Computed values

ordered Mg0.6Hg0.4Se (Imm2)
functional: r2SCAN meta-GGA
D_calc: 5.26 g/cm^3
ΔE vs. competing phases: 16 meV/atom
E_coh: 2.84 eV/atom

Ra2BiAt (R-3m)
functional: r2SCAN + spin-orbit coupling
bandgap (r2SCAN, SOC included): 0.61 eV

Ba2VO4 (I4/mmm)
functional: optB86b-vdW
density of states N(E) averaged over approximately E_F ± 0.2 eV: 0.400 states/eV per atom
electron spin polarization in an energy window around E_F: 82.66 %
highest spin moment of any atom: 0.710 μB

Bi2Cu5B4O14 (P-1)
functional: r2SCAN+U
ΔE_hull: 13 meV/atom
D_calc: 5.60 g/cm^3
ΔE_f with SOC: -1.654 eV/atom

ordered Ta2.5Nb0.5Si (P-4m2)
functional: r2SCAN+D3(BJ)-ATM+SOC
heat of formation: -0.34 eV/atom

La3MgRh8 (R3m)
functional: r2SCAN meta-GGA
principal component of the electric field gradient at the magnesium site: -0.20 ×10²¹ V/m²
EFG asymmetry (Mg): 0.00
size of the Mg NMR quadrupolar coupling C_Q: 0.986 MHz
highest Mg NQR frequency: 0.296 MHz

Rb5H3Cl2 (C2/m)
functional: r2SCAN+rVV10
effective mass of electrons: 0.72 m₀

CoAsTe (P2_13)
functional: r2SCAN+rVV10
V/N: 17.7 Å³/atom

Ag2ZnSnTe2S2 (Fmm2)
functional: HSE06 hybrid DFT
calculated smallest valence-to-conduction band separation at the same k-point: 0.31 eV
calculated electronic band gap E_g with SOC included: 0.23 eV
calculated smallest same-k valence-to-conduction gap with SOC: 0.30 eV

Sc2CrSbO8 (Cmmm)
functional: r2SCAN+U
Cr magnetic moment: 1.06 μB

Si0.39Ca0.27B0.21Al0.13O0.88N0.453 glass
functional: r2SCAN with HSE06's shift
remark: a learned potential made the glass
calculated Tauc bandgap E_g: 5.041 eV
n (λ = 633 nm): 1.730

P3_121 GeO2(01-11)/I-42d CuAlTe2(110), fit 2
functional: r2SCAN+rVV10
minimum interfacial distance: 1.70 Å

P3_121 Se(10-10)/P-3m1 SrMg2As2(0001)
functional: r2SCAN+rVV10
work of separation (WoS): 0.52 J m⁻²
minimum interfacial distance: 2.63 Å
interface dipole potential: 0.42 eV

beta-Li3PO4 (Pmn2_1), -2% uniaxial strain along [100]
functional: evGW@r2SCAN
calculated lowest direct band-gap energy E_dir: 10.32 eV
measured: unstrained Li3PO4 (Pnma): optical gap = 8.37 eV (single crystal, 78 K, optical absorption edge at K = 100 cm-1)

Na6VI8 (Fm-3m)
functional: r2SCAN+U+rVV10
ΔE_hull: 15 meV/atom
D_calc: 3.94 g/cm^3
ΔE_f with SOC: -1.301 eV/atom

ordered Hf0.5Ti0.5O2 (P1)
functional: r2SCAN meta-GGA
E_g (r2SCAN, no SOC): 3.40 eV
measured: Hf0.5Ti0.5O2 (orthorhombic, Pbcn): optical gap = 3.42 eV (film, annealed, indirect allowed transition, XPS Hf:Ti 0.38:0.62, optical absorption)